BiF₆MnTl (P-31c) was studied in r²SCAN+U, where its magnetic polarization J equals 0.33 T.

As₂CaCs₃O₈ (C2/m) was studied in DFT-r2SCAN, where its magnetic polarization J equals 0.044 T.

Within r²SCAN+U, Br₈K₂NaU (P2/m) is found to have a magnetic polarization J of 0.025 T.

Within r²SCAN+rVV10, BiGeLa₃ (Cmcm) is found to have a magnetic polarization J of 0.072 T and a degree of spin polarisation at the Fermi energy of -1 %.

Within DFT-r2SCAN, Ag2Cu(NO3)4 (P-1) is found to have a magnetic polarization J of 0.049 T.

CdCr₂O₁₄P₄ (P-1) was studied in r²SCAN+U, where its magnetic polarization J equals 0.29 T.

(NH4)2Co[B6O7(OH)6]2·4H2O (P-1) was studied in r²SCAN+U+rVV10, where its magnetic polarization J equals 0.059 T.

Within DFT-r2SCAN, Co₂FePt₈ (C2/m) is found to have a magnetic polarization J of 0.75 T and a degree of spin polarisation at the Fermi energy of -28 %.

Cs₄EuSe₉Sn₃ (R3) was studied in r²SCAN+rVV10, where its magnetic polarization J equals 0.14 T.

Within r²SCAN+rVV10, PbEu3I8 (P3m1) is found to have a magnetic polarization J of 0.47 T.

KPuTiO6 (P-31c) was studied in r²SCAN+U, where its magnetic polarization J equals 0.081 T.

Within r²SCAN+U, Cl₆K₂LiPu (P2₁/c) is found to have a magnetic polarization J of 0.21 T.

Within DFT-r2SCAN, NpRh₃S₈Tl₃ (R-3m) is found to have a magnetic polarization J of 0.10 T.

Within DFT-r2SCAN, CuB2O4 (I-42d) is found to have a magnetic polarization J of 0.13 T.

Ba₆Bi₂PS (P2₁/c) was studied in r²SCAN+rVV10, where its magnetic polarization J equals 0.027 T and its degree of spin polarisation at the Fermi energy equals 93 %.

AgPd₉Pt₂ (P4/mmm) was studied in DFT-r2SCAN, where its magnetic polarization J equals 0.23 T and its degree of spin polarisation at the Fermi energy equals -36 %.

GaPt₆Rh (Fmmm) was studied in DFT-r2SCAN, where its magnetic polarization J equals 0.076 T and its degree of spin polarisation at the Fermi energy equals 10 %.

Within DFT-r2SCAN, AlFe₃Ga (R-3m) is found to have a magnetic polarization J of 1.10 T and a degree of spin polarisation at the Fermi energy of -22 %.

Within r²SCAN+rVV10, RbSe₈Tl₂U₃ (Cm) is found to have a magnetic polarization J of 0.12 T and a degree of spin polarisation at the Fermi energy of 100 %.

ordered LaGa₀.₅Al₀.₅ (P2₁/m) was studied in DFT-r2SCAN, where its magnetic polarization J equals 0.035 T and its degree of spin polarisation at the Fermi energy equals 40 %.

F₇K₂Pu (C2/c) was studied in r²SCAN+U, where its magnetic polarization J equals 0.23 T.

Within DFT-r2SCAN, AsBaFRh (P4/nmm) is found to have a magnetic polarization J of 0.055 T and a degree of spin polarisation at the Fermi energy of 27 %.

Within r²SCAN+U, I₈NpPb₂Rb (P2/m) is found to have a magnetic polarization J of 0.081 T.

Within r²SCAN+rVV10, CeNa₃Pu₃S₈ (R-3m) is found to have a magnetic polarization J of 0.47 T.

La3ZnGa (Cmcm) was studied in DFT-r2SCAN, where its magnetic polarization J equals 0.091 T and its degree of spin polarisation at the Fermi energy equals 27 %.

In experiments on Ca3CoO6Rh (R-3c), the saturation moment per atom is 0.3636 μB (in a saturating field, field-induced saturation magnetisation). Ca₃CoO₆Rh (R-3c) was studied in DFT-r2SCAN, where its magnetic polarization J equals 0.36 T.

Within r²SCAN+rVV10, C₁₂H₁₂GdNaO₁₂ (C222₁) is found to have a magnetic polarization J of 0.21 T.

Within r²SCAN+U, KCaPuBr6 (P-31c) is found to have a magnetic polarization J of 0.17 T.

Within r²SCAN+U, AgCl₆PuSn (P-31c) is found to have a magnetic polarization J of 0.22 T.

Within r²SCAN+rVV10, B₂Ca₂FeRu (P-4m2) is found to have a magnetic polarization J of 0.21 T and a degree of spin polarisation at the Fermi energy of -51 %.

Within r²SCAN+U, MnO₈Ta₂Zn (C2) is found to have a magnetic polarization J of 0.27 T.

Br₈CoCsCu₂ (P-1) was studied in r²SCAN+U+rVV10, where its magnetic polarization J equals 0.002 T and its degree of spin polarisation at the Fermi energy equals 66 %.